Calculated properties

| Crystal | Space group | lab value | Method | Volume per atom [Å^3/atom] |
|---|---|---|---|---|
| tetragonal InGaAlSb3 | I4mm | - | r²SCAN-L | 27.3 |
| rhombohedral GeSiTe3 | R3m | - | r²SCAN+D4 | 27.7 |
| tetragonal Mn3FeAl4 | P4/mmm | - | GGA-PBEsol | 12.2 |
| rhombohedral Ni2AuAl4 | R-3m | - | GGA-PBEsol | 15.4 |
| monoclinic Hf4Ti2PdSb | Pm | - | HISS | 19.5 |
| NaMn2AsO6 | R3 | - | r²SCAN+U | 10.6 |
| tetragonal MgHgSn2P4 | I-4 | - | r²SCAN | 25.2 |
| cubic SrMg3Rh | Pm-3m | - | r²SCAN | 25.7 |
| MgGaAt5 | P-1 | - | r²SCAN+rVV10 | 40.7 |
| hexagonal CoCuSn3 | P63mc | - | MACE-MPA-0 (machine-learned potential) | 19.9 |
| orthorhombic HgPb2Sn2Te5 | Imm2 | - | HSE | 32.2 |
| orthorhombic Mo3AlGa2Sb3 | Fmm2 | - | GGA-PBEsol | 16.9 |
| β-GaN | - | GaN (P63mc): volume 11.52 Å³/atom (diffraction) | r²SCAN+rVV10 | 11.3 |
| rhombohedral CeCr2VO6 | R3 | - | r²SCAN+U | 11.0 |
| monoclinic Be2Si2N3Sb | C2 | - | r²SCAN | 13.8 |
| tetragonal Ba3IrO5 | P4212 | - | r²SCAN | 18.2 |
| cubic Fe3Ni12Zn | Im-3m | - | r²SCAN | 10.9 |
| monoclinic Ba2SbTaO6 | C2/m | - | r²SCAN | 15.3 |
| triclinic C18H14N2O6 | P-1 | - | r²SCAN+rVV10 | 9.3 |
| monoclinic Ba2Mg3Si4 | C2/m | - | r²SCAN | 24.3 |
| tetragonal YZn2Al2 | I4/mmm | - | GGA-PBEsol | 17.8 |
| orthorhombic MgAl3GeN5 | Pmn21 | - | r²SCAN | 10.9 |
| tetragonal NaGdRe4O16·4H2O | P-4n2 | volume 13.13 Å³/atom (diffraction) | r²SCAN | 13.1 |
| monoclinic Y2Zn3Al | Cm | - | r²SCAN | 20.0 |